Simulation summary

Within r²SCAN+rVV10, AlBrS (space group C2/m, No. 12) is found to have a formation energy from the elements of -1.25 eV atom⁻¹.
Within r²SCAN+rVV10, AlBr<sub>2</sub>Cl<sub>2</sub>Cu (space group C2, No. 5) is found to have a formation energy from the elements of -1.20 eV atom⁻¹.
Within TPSS, Al<sub>4</sub>Si (space group I4/m, No. 87) is found to have a formation energy from the elements of 0.07 eV atom⁻¹.
Experiment gives GaPd2 (Pnma) a formation enthalpy of -193.2 kJ/mol (powder, direct synthesis calorimetry). GaPd<sub>2</sub> (space group Pnma, No. 62) was studied in BEEF-vdW, where its formation energy from the elements equals -0.60 eV atom⁻¹.
Within r²SCAN+D3(BJ), Ti5S4Se6 (space group C2/m) (C2/m order with 53% unlike pairs) is found to have a formation energy from the elements of -1.41 eV atom⁻¹.
Within r²SCAN+rVV10, RbLiHg2Cl6 (space group R-3) is found to have a formation energy from the elements of -1.37 eV atom⁻¹.
Within r2SCAN, Co5Ru (space group Amm2) is found to have a formation energy from the elements of 0.12 eV atom⁻¹.
Within r²SCAN+rVV10, Al<sub>2</sub>InSb<sub>3</sub> (space group Cmc2<sub>1</sub>, No. 36) is found to have a formation energy from the elements of -0.22 eV atom⁻¹.
NiP<sub>2</sub>Ti<sub>6</sub> (space group P-62m, No. 189) was studied in r2SCAN, where its formation energy from the elements equals -0.86 eV atom⁻¹.
Within BEEF-vdW, RhAl2Cu2 (space group P4/m) (1 + 1 superlattice) is found to have a formation energy from the elements of -0.42 eV atom⁻¹.
Within r2SCAN, LaNbO<sub>3</sub> (space group Pbca, No. 61) is found to have a formation energy from the elements of -3.23 eV atom⁻¹.
Within r2SCAN, Ca2PdP3 (space group Fmmm) is found to have a formation energy from the elements of -0.96 eV atom⁻¹.
Within r2SCAN, Ir3Ge2P2 (space group P21/c) is found to have a formation energy from the elements of -0.45 eV atom⁻¹.
Within r2SCAN, C<sub>5</sub>Ta<sub>4</sub>W (space group I4/m, No. 87) is found to have a formation energy from the elements of -0.49 eV atom⁻¹.
S<sub>4</sub>SrY<sub>2</sub> (space group Cmcm, No. 63) was studied in r²SCAN+rVV10, where its formation energy from the elements equals -2.47 eV atom⁻¹.
Within r2SCAN, GaO<sub>2</sub>Pt (space group P6<sub>3</sub>/mmc, No. 194) is found to have a formation energy from the elements of -1.40 eV atom⁻¹.
BiCsInNa (space group R3m, No. 160) was studied in PET-OMAD-S (machine-learned potential), where its formation energy from the elements equals -0.25 eV atom⁻¹.
Within r2SCAN, LiOTl (space group C2/m, No. 12) (remark: doubtful: it includes the strain energy of another functional's geometry) is found to have a formation energy from the elements of -1.25 eV atom⁻¹.
Within r2SCAN, PPd<sub>6</sub>Sb<sub>2</sub> (space group P-62m, No. 189) is found to have a formation energy from the elements of -0.41 eV atom⁻¹.
Experimentally, SrHfO3 (Pnma) has a formation enthalpy of -1784 kJ/mol (298 K, Kubaschewski's thermochemical tables). Within r2SCAN, orthorhombic perovskite strontium hafnium oxide (space group Pnma, No. 62) is found to have a formation energy from the elements of -3.65 eV atom⁻¹.
Eu<sub>2</sub>LiPd<sub>4</sub>Si<sub>3</sub> (space group P-4m2, No. 115) was studied in r2SCAN, where its formation energy from the elements equals -0.81 eV atom⁻¹.
CdS<sub>2</sub>Se<sub>4</sub>Zn<sub>5</sub> (space group P1, No. 1) was studied in r2SCAN, where its formation energy from the elements equals -0.86 eV atom⁻¹.
Within r2SCAN, AgSn<sub>2</sub>Sr (space group Cmcm, No. 63) is found to have a formation energy from the elements of -0.40 eV atom⁻¹.
AgAl<sub>2</sub>O<sub>4</sub>Pd (space group R-3m, No. 166) was studied in r2SCAN, where its formation energy from the elements equals -2.20 eV atom⁻¹.